First-principles data

Q: What does HSE06 give for rhombohedral Tb5Ce3N8 in R-3m, no. 166 (remark: 4f levels left out)?
A: The computed Eg is 0.00 eV.

Q: What does HSE06 give for tetragonal PuULi2F8 in I-4, no. 82?
A: The computed minimum direct band gap is 1.62 eV.

Q: What does vdW-DF-cx give for Mg4CuGa in I422 (+2.4% biaxial strain in the (110) plane) (remark: doubtful)?
A: The energy relative to the unstrained structure is 6.808 meV per atom.

Task: estimate the rev-vdW-DF2 result for rhombohedral Ni3Mg2Si in R-3m, no. 166.
Answer: mean density of states in a window of roughly ±0.4 eV centred on EF 0.439 states/eV per atom

Task: estimate the r2SCAN result for TaAuAl in I4mm.
Answer: computed band gap with SOC 0.00 eV

Task: estimate the LDA result for orthorhombic PdZnTi4 in Cmmm, no. 65 (remark: doubtful: it includes the strain energy of another functional's geometry).
Answer: ΔHf -0.30 eV/atom

Task: estimate the r²SCAN+U result for monoclinic Cu3Al2Se6O18 in P2_1/c, no. 14.
Answer: distance between the nearest selenium and oxygen atoms 1.69 angstrom, distance between the nearest aluminum and oxygen atoms 1.85 angstrom and distance between the nearest copper and oxygen atoms 1.94 angstrom

In the lab, C14H18Au2Cl4N2 (C2/m) shows a volume of 11.88 Å³/atom (298 K, diffraction).
Q: What does r²SCAN+D3(BJ) give for monoclinic C14H18Au2Cl4N2 in C2/m, no. 12?
A: The volume per atom is 11.0 Å^3/atom.

Task: estimate the r²SCAN+rVV10 with HSE06 band edges result for a Ba-site vacancy (V_Ba) in tetragonal TiBa4Sb4 in P4_2/nmc, no. 137 (in the growth environment that most promotes this defect).
Answer: energy of defect formation with the Fermi level at the gap centre 2.11 eV

Task: estimate the HSE06+D3 result for C6H4BrNO3 in P21/c (at 2 GPa).
Answer: cell parameter a 6.758 angstrom, unit cell dimension b 10.46 angstrom, c 9.547 angstrom, mass per unit volume 2.238 g/cm3, average nearest-neighbor distance ⟨dNN⟩ 1.215 angstrom and shortest center-to-vertex distance in the C coordination polyhedron 1.074 angstrom

Task: estimate the HSE06 result for LaCoPoO6 in P312 (+3% biaxial strain in the (0001) plane).
Answer: computed Eg 2.52 eV

Task: estimate the r2SCAN result for a (11-21) slab of hexagonal Sn3Au2RhNa3 in P-62m, no. 189.
Answer: specific surface energy 0.63 J m⁻²

Task: estimate the r2SCAN result for BaPdTeO6 in P312 (remark: signs depend on the cell's orientation).
Answer: SHG coefficient d22 10.9 pm/V

Task: estimate the r²SCAN shifted to the HSE06 gap + spin-orbit coupling result for Rb2AgNp3O12 in R-3m.
Answer: computed E_onset − Eg 0.26 eV, direct-transition absorption onset at α = 10 × 10⁴ cm⁻¹ 2.93 eV, 589 nm absorption coefficient due to k-conserving transitions 0.00 per μm and limiting efficiency of a 0.5-micrometre-thick solar cell based on the direct absorption spectrum 15.0 %

Q: What does r2SCAN give for cubic CrSbS in P2_13, no. 198 (at T = 600 K)?
A: The cubic anharmonic force as a percentage of the harmonic force at classical thermal displacements is 23, the 100 × τ_4ph⁻¹/τ_total⁻¹ for heat-carrying modes is 6 and the Wigner coherence term as a percentage of total κL is 2.

Task: estimate the r²SCAN + spin-orbit coupling result for conduction electrons in tetragonal Bi2LuO4Cl in P4/mmm, no. 123.
Answer: max. power factor/τ (T = 300 K) 2.4 ×10¹⁰ W/(m K² s), max. power factor/τ (T = 600 K) 6.5 ×10¹⁰ W/(m K² s) and max. power factor/τ (T = 900 K) 11 ×10¹⁰ W/(m K² s)

Task: estimate the r2SCAN result for orthorhombic VNa3OS3 in Cmc2_1, no. 36.
Answer: largest squared electromechanical coupling factor for thickness-shear vibration 2.1 %, max. e31,f (clamped film) 0.21 C m⁻² and maximum energy harvesting figure of merit 0.65 GPa

Task: estimate the r²SCAN+rVV10 result for tetragonal ZnCd2MgTe4 in I-4, no. 82.
Answer: ΔHf -0.64 eV/atom

Q: What does PBEsol give for tetragonal InB4P4Sb in I-4, no. 82 (remark: without LO-TO splitting)?
A: The highest-frequency Γ mode without LO–TO splitting is 710 1/cm.

Q: What does r2SCAN give for tetragonal CoLaPN in P4/nmm, no. 129?
A: The net magnetization is 0.11 T and the degree of spin polarisation at the Fermi energy is 21 %.

Q: What does r2SCAN give for tetragonal Ga2InLa3 in P4/mmm, no. 123?
A: The DOS(EF) is 0.44 per eV per atom.

Task: estimate the r²SCAN with HSE06 band edges result for a P-for-Si substitution (P_Si) in monoclinic Y2K5Si4O13F in P2_1/m, no. 11 (Wyckoff position 2e at (0.21, 0.25, 0.08)).
Answer: E(+/-) - E_VBM 4.69 eV and E_CBM - E(+/-) 1.49 eV

Q: What does r2SCAN give for cubic CaTe in F-43m, no. 216?
A: The high-frequency dielectric constant ε∞ (r2SCAN) is 3.94.

Q: What does r²SCAN+rVV10 give for orthorhombic ZrK2TeS2 in Cmcm, no. 63?
A: The electron DOS effective mass is 1.2 m_e, the effective conduction band density of states (300 K) is 3.3e+19 cm⁻³, the energy difference between the first and second conduction bands is 0.73 eV, the hole effective mass is 0.83 m_e, the hole DOS mass mdh is 1.2 m_e and the effective density of states in the valence band at room temperature is 3.1e+19 cm⁻³.

Task: estimate the evGW0@r²SCAN result for monoclinic C2F4 in P2_1/c, no. 14 (4 GPa).
Answer: computed Eg 9.66 eV

Task: estimate the a dielectric-dependent hybrid + spin-orbit coupling result for BaSnO3/Y0.5Bi0.5Al0.25Lu0.75O3 on Y0.5Bi0.5Al0.25Lu0.75O3(001).
Answer: Ev(first layer) - Ev(second layer) -1.755 eV, computed band gap Eg of the first layer 3.617 eV and computed band gap Eg of the second layer 4.040 eV

Task: estimate the r2SCAN result for orthorhombic InTiHf3 in Imm2, no. 44 (+2% [100] uniaxial strain).
Answer: cell parameter a 3.322 angstrom, unit cell dimension b 4.049 angstrom, c 15.75 angstrom, mass per unit volume 10.95 g/cm3, average nearest-neighbor distance ⟨dNN⟩ 2.994 angstrom and shortest center-to-vertex distance in the In coordination polyhedron 3.068 angstrom

Q: What does r2SCAN give for tetragonal Bi2Ta4Zr2Na in I4/mmm, no. 139?
A: The mass per unit volume is 11.06 g/cm3, the energy above the lowest-energy combination of other phases is 133 meV per atom, the cohesive energy is 5.57 eV/atom and the total density of states (TDOS) at EF is 0.59 per eV per atom.

Q: What does r²SCAN+U give for M-type hexaferrite Fe12BaO19?
A: The average electron effective mass is 3.90 m_e.

Task: estimate the r²SCAN+rVV10 result for a (10-11) slab of hexagonal BiNa3 in P6_3/mmc, no. 194 (Na termination above 2 Na, from the bulk band edges).
Answer: E_vac − E_CBM 2.63 eV

Q: What does r2SCAN give for a dilute B-for-Si substitution (B_Si) in tetragonal NiCoSi4 in P4/mmm, no. 123?
A: The E_sol at the solubility limit is 1.57 eV and the volume change is -5.7 Å³ per solute atom.

Task: estimate the r²SCAN+rVV10 result for YBi2CuO6 in Pbca (no spin).
Answer: computed minimum direct band gap 0.93 eV